Task: estimate the HSE06 + SOC result for Cu<sub>2</sub>CdSiTe<sub>2</sub>S<sub>2</sub> (#42).
Answer: intrinsic a-axis conductivity normalised by the relaxation time τ at 600 K 0.00012 ×10¹⁸ per Ω m s, intrinsic a-axis conductivity normalised by the relaxation time τ at 900 K 0.011 ×10¹⁸ per Ω m s, intrinsic σ/τ along b at 600 K 5.2e-05 ×10¹⁸ per Ω m s, intrinsic σ/τ along b at 900 K 0.0042 ×10¹⁸ per Ω m s, relaxation-time-normalized electrical conductivity of the undoped crystal parallel to the c axis at 600 K 5.6e-05 ×10¹⁸ per Ω m s and relaxation-time-normalized electrical conductivity of the undoped crystal parallel to the c axis at 900 K 0.0045 ×10¹⁸ per Ω m s

Q: What does r²SCAN+rVV10 give for C<sub>10</sub>H<sub>12</sub>Cl<sub>4</sub>MnN<sub>2</sub> (#2)?
A: The electron effective mass at 13° from the a axis is 7.5 m_e and the conduction-band effective mass 13° off the ac-plane normal is 20 m_e.

Task: estimate the r²SCAN result for BaLa<sub>2</sub>Ni<sub>9</sub> (#166).
Answer: ρλ along the worst axis 32.9 ×10⁻¹⁶ Ω m² and transport spin polarization P<sub>t</sub> 6 %

Q: What does r²SCAN give for TmNiGe3 (Cmmm)?
A: The average interband ε₂ between 800 and 2500 nm is 26.

Task: estimate the r²SCAN with HSE06 band edges result for a-HfSiO<sub>4</sub> with a Pt<sub>3</sub>Cu overlayer (remark: a learned potential made the glass; doubtful).
Answer: E<sub>F</sub> − E<sub>v</sub> at the interface 3.51 eV

Q: What does r²SCAN+rVV10 give for a BaZnSi<sub>3</sub>P<sub>4</sub>(10-1) slab (#11)?
A: The VBM depth below vacuum (semi-local functional) is 4.33 eV and the surface electron affinity χ from a semilocal functional is 3.50 eV.

Q: What does r²SCAN+rVV10 give for C<sub>9</sub>H<sub>13</sub>Cl<sub>2</sub>CuN<sub>3</sub> (#2)?
A: The mean atomic volume is 9.9 Å3/atom.

Q: What does r²SCAN with HSE06 band edges give for F on O's site in SiO2 (Cc) (site 4a at 0.44 0.44 0.02, in the growth that favours it most)?
A: The formation energy at the VBM for charge state +1 is -2.69 eV, the formation energy at the VBM for charge state 0 is 2.14 eV and the formation energy at the VBM for charge state -1 is 7.22 eV.

Q: What does r²SCAN give for Er<sub>3</sub>Ga<sub>5</sub>O<sub>12</sub> garnet (remark: 4f levels left out)?
A: The convex hull distance ΔE<sub>hull</sub> is 0.0 meV/atom and the ρ is 7.62 g/cc.
When it is measured, the density is 7.49 g/cm³ (garnet).

Q: What does r²SCAN give for CoGa3 (P42/mnm)?
A: The formation energy per atom is -0.19 eV per atom.
Experimentally, CoGa3 (P42/mnm) has a formation enthalpy of -118 kJ/mol (by high-temperature direct synthesis calorimetry).

Task: estimate the HSE06 result for the point defect Sc<sub>Hf</sub> in o-HfO<sub>2</sub> (#29).
Answer: transition level ε(0/-) measured from the VBM 0.71 eV and transition level ε(0/-) measured down from the CBM 5.37 eV

Task: estimate the HSE06 + SOC result for hole-type charge carriers in MgHgTe<sub>2</sub> (#160).
Answer: highest power factor normalised by the relaxation time at room temperature with a Seebeck coefficient of magnitude no less than 100 microvolts per K 4.8 ×10¹⁰ W/(m K² s)